HSE06 hybrid DFT gives SnZrFeLiO$_{6}$ in R3 (remark: not the ground state) a volume of 11.3 Å³/atom.

r2SCAN meta-GGA predicts that GaZrCo$_{2}$ in P6$_{3}$/mmc has a mean Bader basin volume (Co) of 14.9 Å³, a mean Bader basin volume (Zr) of 13.6 Å³ and a mean Bader basin volume (Ga) of 15.6 Å³.

HSE06+BSE gives CBrN in I4mm a binding energy of the lowest direct exciton of 3.040 eV, an energy of the lowest bright exciton of 3.780 eV and a refractive index at 589 nm with excitons of 1.723.

HSE06 hybrid DFT gives Ca$_{2}$H$_{2}$(CN$_{2}$) in P$\bar{3}$m1 a calculated band gap of 4.03 eV.

r²SCAN+rVV10 predicts that Sr2CaMoO6 in P21/c has a shear modulus of 64 GPa and a Young's modulus of 165 GPa.

HSE06 hybrid DFT predicts that AlSc$_{3}$GaN$_{5}$ in P1 has a calculated band gap of 3.97 eV.

PBEsol+DMFT predicts that YRh2B2 in Fddd has a largest lasting moment of a d shell in the paramagnet of 0.028 μB, a largest instantaneous moment of a d shell of 1.250 μB and a mass enhancement of the quasiparticles of 1.032.

r2SCAN meta-GGA predicts that Cu$_{3}$Sc$_{3}$Ge$_{2}$Si in P$\bar{6}$2m has a mean interband ε2 from 800 to 2500 nm of 25.

r²SCAN + spin-orbit coupling predicts that SiO2 in C2/m has a valence spin splitting of 0.00 meV, a valence spin splitting coefficient α of 0.00 eV Å, a conduction spin splitting of 0.00 meV and a conduction spin splitting coefficient α of 0.00 eV Å.

r2SCAN meta-GGA gives Y2Co3Ru3B4 in P2/m a log moment slope with log volume of 2.61 and a hydrostatic bulk modulus of 211 GPa.

r²SCAN+rVV10 predicts that GaTlTe$_{2}$ in I4/mcm (at 300 kelvin) has a frequency below which heat is carried in 100 nm grains (50%) of 56 cm-1 and a frequency below which heat is carried in 100 nm grains (90%) of 196 cm-1.

GFN1-xTB (tight binding) gives InGaAl2P4 in P-42m (+1.6% uniaxial strain along [001]) a volume of 22.8 Å³/atom.

MACE-MPA-0 (machine-learned potential) gives LiH$_{3}$N$_{3}$C$_{3}$O$_{3}$Cl in R3m a volume of 12.1 Å³/atom. Experiment gives it a volume of 11.57 Å³/atom (298 K, diffraction).

DFT-LDA predicts that the Zn$_{2}$MgTe$_{3}$(010) surface in Cc (13.2 Å thick film) (remark: doubtful: it includes the strain energy of another functional's geometry) has a surface energy of 0.41 J/m2.

r2SCAN meta-GGA gives AuIr$_{4}$La$_{2}$As$_{3}$ in P$\bar{4}$m2 a states at the Fermi level of 0.30 per eV per atom.

HSE06 hybrid DFT predicts that V$_{2}$Rb$_{3}$F$_{7}$ in I4/mmm has a sizes of the largest moments within atomic spheres (V) of 2.27 μB.

r²SCAN+D3(BJ) gives C2N2Se in Cmce (at 6 GPa) a longest distance from Se to its first shell of neighbours of 1.839 Å and a change in volume of -23.33 %.

PBE+D3 gives AlMnCu$_{2}$ Heusler alloy in Fm$\bar{3}$m a formation energy of -0.11 eV/atom.

r²SCAN+rVV10 with HSE06 band edges predicts that a hexagonal GaN(11$\bar{2}$0)/ZnSnF$_{6}$(01$\bar{1}$2) junction has a valence offset (film less substrate) of 2.53 eV and a conduction offset (film less substrate) of -0.594 eV.

r²SCAN + spin-orbit coupling gives FeClF$_{6}$ in P2$_{1}$ a magnetic anisotropy energy of 0.012 meV per magnetic atom.

r2SCAN meta-GGA predicts that Zn$_{4}$Ca$_{3}$Si$_{2}$ in C2/m has a formation energy of -0.43 eV/atom.

r2SCAN meta-GGA predicts that the Pd$_{2}$RuTa(111) surface in P4/mmm (top layer Pd2RuTa, then Pd2RuTa) has an outer atoms move out from slab middle (Pd) of 0.04 Å, an outer atoms move out from slab middle (Ta) of -0.20 Å and an outer atoms move out from slab middle (Ru) of -0.06 Å.

r²SCAN with HSE06 band edges predicts that a Ti-on-Li antisite defect in Ti$_{6}$Li$_{2}$O$_{13}$ in C2/m has a transition level above valence band (+3/+2) of 2.29 eV and a transition level below conduction band (+3/+2) of 2.34 eV.

DFT-LDA predicts that Y$_{4}$SiSe$_{3}$ in I4/mmm (remark: doubtful: it includes the strain energy of another functional's geometry) has a formation energy of -1.72 eV/atom.

r²SCAN+rVV10 predicts that a SrMg$_{2}$N$_{2}$(0001)/SrZn$_{2}$P$_{2}$(0001) junction has a work of separation of 0.94 J/m², a shortest distance across of 2.00 Å and an interface dipole of -1.71 eV.

r2SCAN meta-GGA gives Hf$_{5}$O$_{9}$S in P$\bar{1}$ a magnetic moment of 0.00 μB/atom.

r²SCAN+U gives Ni$_{8}$La$_{15}$SrO$_{32}$ in P1 (remark: the magnetic order is undecided) a largest atomic moment of 1.61 μB, a magnetisation of 0.05 T and a lead of parallel spins over the best other order of -32 meV per magnetic atom.

PBEsol+DMFT at 600 K with J = 0.5 eV and a fixed double counting gives Mn3FeSi6 in Pcc2 (j: 0.5, double counting: fixed, bands: pbesol, kelvin: 600) a magnetic ions' share of the states at the poorer edge of the gap by DMFT, taken as 0 if there is no gap or a wide band sets it of 0.00 %.

r²SCAN+rVV10 gives a CuAu(101)/δ-MoN-type MoN(10$\bar{1}$1) stack a work of separation of 2.72 J/m², a work of adhesion (at most twice the metal's surface energy) of 2.72 J/m² and a spacing of 1.90 Å.

r2SCAN meta-GGA gives Sn$_{3}$Pd$_{2}$La$_{3}$ in Cmcm an elastic constant (C11) of 133 GPa, an elastic constant (C12) of 54.4 GPa, an elastic constant (C13) of 54.6 GPa, an elastic constant (C22) of 110 GPa, an elastic constant (C23) of 36.8 GPa and an elastic constant (C33) of 114 GPa.

r2SCAN meta-GGA predicts that K2S2O7 in C2/c has a highest polar longitudinal frequency of 1343 cm-1.

r2SCAN meta-GGA predicts that InAgF$_{4}$ in Cmmm (remark: has imaginary modes) has a highest polar longitudinal frequency of 572 cm-1.